1. monoclinic Ga2TeSe2 in Cc: r²SCAN+rVV10 B/G 1.59, vl 3.38 km s⁻¹, transverse wave speed cT 1.98 km s⁻¹, Debye velocity 2.19 km s⁻¹, Debye characteristic temperature 217 K, minimum lattice thermal conductivity 0.45 W/mK
2. monoclinic Ga6P2As3Sb(010) in Cm, 17.9 Å film: PBEsol γ_surf 0.63 J/m2
3. rhombohedral GeTl2Se2O8 in R-3m: HSE06 calculated energy band gap 4.38 eV
4. SnO in Pmn21: rev-vdW-DF2 volume 19.0 A^3/atom [experimental value: SnO (P4/nmm): volume = 17.48 Å³/atom (diffraction)]
5. monoclinic VTiCrSe4 in Cm: r²SCAN B/G 1.40, vl 4.78 km s⁻¹, transverse wave speed cT 2.89 km s⁻¹, Debye velocity 3.20 km s⁻¹, Debye characteristic temperature 351 K, minimum lattice thermal conductivity 0.80 W/mK
6. SrMg2Bi2 in P-3m1, Mg vacancy: r²SCAN+rVV10 with HSE06 band edges (0/-) CTL above the VBM 0.02 eV, (0/-) CTL below the CBM 1.10 eV, (-/2-) CTL above the VBM 0.08 eV, (-/2-) CTL below the CBM 1.04 eV
7. tetragonal ordered Ta0.5Nb0.5C in I4_1/amd: PET-OMat-S (machine-learned potential) frequency of the lowest Γ-point optical mode (negative values denote imaginary frequencies) 107.1 cm-1
8. In2GaB7N10 in P1: PET-OMat-S (machine-learned potential) polycrystalline shear wave velocity 5.633 km s⁻¹, ΘD (elastic) 928.8 K